First-principles data

* Zn2MoO4(TeO3) (space group P21), on the r2SCAN structure: r2SCAN0 calculated bandgap 5.8 eV
* Ba2ZnS3 (space group Pnma, no. 62), -0.8% isotropic strain within the (001) plane: HSE06 calculated bandgap 3.0 eV; vs lab value: unstrained Ba2ZnS3 (Pnma): band gap = 3.18 eV (powder, optical absorption spectrum)
* Ca2Pd2Sn (space group Fdd2): HSE06 calculated bandgap 0.0 eV
* Mn5(HAsO4)2(AsO4)2·4H2O (space group C2/c): HSE06 calculated bandgap 3.7 eV
* Na4ZnTeO6 (space group C2, no. 5): r2SCAN calculated bandgap 2.9 eV
* BaCeAuSe2S (space group Cmcm, no. 63): HSE06 calculated bandgap 2.1 eV
* TiF4 (space group I4/mmm, no. 139): HSE06 calculated bandgap 5.0 eV
* La3NbO7 (space group Pnma, no. 62), +1.2% isotropic strain within the (100) plane: GW (G₀W₀@r2SCAN) calculated bandgap 4.8 eV; vs lab value: unstrained La3NbO7 (phase not stated): band gap = 3.9 eV (powder)